Values from experiment

composition	cell volume (measured) [Å³]
C19H18O (C2, Z = 2, 296 K, diffraction)	726
La (hexagonal, P63/mmc, 4 atoms per cell)	150